When CeCu2Si2 (I4/mmm) is measured, the bulk modulus is 112 GPa (powder, synchrotron X-ray equation of state in a diamond-anvil cell).
Q: What does PET-OMat, Reuss's bound at 300 K, on a structure that the potential relaxed and DFT didn't give for CeCu2Si2 [I4/mmm]?
A: The K_0 is 94 GPa.

Q: What does r2SCAN give for FrNiO2 [Cmce]?
A: The K_0 is 37 GPa.

As measured, LaF3 (P-3c1) has a field gradient asymmetry of 0.82 (for La, by nuclear magnetic resonance, on a powder) and a quadrupole coupling of 15.9 MHz (for La, for ¹³⁹La, by nuclear magnetic resonance, on a powder).
Q: What does r2SCAN give for LaF3 (lanthanum fluoride) [P63/mmc]?
A: The V_zz at the La nucleus is -2.35 ×10²¹ V/m², the η of the EFG at La is 0.00, the La NQCC (absolute value) is 11.7 MHz and the max. NQR freq. (La) is 2.51 MHz.

Q: What does r2SCAN+rVV10 give for Cs2AgSnBr5 [Cmc21]?
A: The energy above the convex hull is 45 meV per atom, the atomization energy per atom is 3.02 eV/atom, the ρ is 4.54 g/cc and the formation energy per atom including spin-orbit coupling is -1.284 eV/atom.

Task: estimate the r2SCAN+U shifted to the HSE06 gap result for Cr2W3O12 [R-3].
Answer: long-wavelength index of refraction 1.84, electronic dielectric constant 3.40, real refractive index (589 nm) 1.88, static electronic birefringence 0.016, birefringence at 589 nm 0.017 and Abbe number 30

Q: What does r2SCAN shifted to the HSE06 gap give for BaMgAsF [P4/nmm]?
A: The computed excess of the optical onset over the energy gap is 0.79 eV, the absorption threshold for vertical transitions at α = 10 μm⁻¹ is 3.52 eV, the α_direct at λ = 589 nm is 0.00 per μm and the ideal PCE at 0.5 μm absorber thickness (direct transitions only) is 4.7 %.

Task: estimate the r2SCAN+rVV10 result for 4Hc-tantalum diselenide.
Answer: E_form -0.94 eV/atom

Q: What does r2SCAN+rVV10 give for In4SbTe3 [I4/mmm]?
A: The atomic volume is 29.0 Å^3/atom.

Task: estimate the r2SCAN+U+rVV10 shifted to the HSE06 gap result for Rb2VBr2Cl4 [I4/mmm].
Answer: computed excess of the optical onset over the energy gap 0.43 eV, absorption threshold for vertical transitions at α = 10 μm⁻¹ 2.41 eV, α_direct at λ = 589 nm 0.012 per μm and ideal PCE at 0.5 μm absorber thickness (direct transitions only) 13.0 %

Task: estimate the r2SCAN result for Sr3LaScN4 [P21/c].
Answer: E_form -1.18 eV/atom

Q: What does r2SCAN give for NbRhZn [P-62m]?
A: The Zn NQCC (absolute value) is 9.64 MHz and the max. NQR freq. (Zn) is 2.84 MHz.

Task: estimate the r2SCAN result for La3Cu4Ge2 [C2/m].
Answer: C_abs/V of a small sphere in water (400–700 nm) 19 μm²/μm³ and C_abs/V of a small sphere in water (700–1350 nm) 5.4 μm²/μm³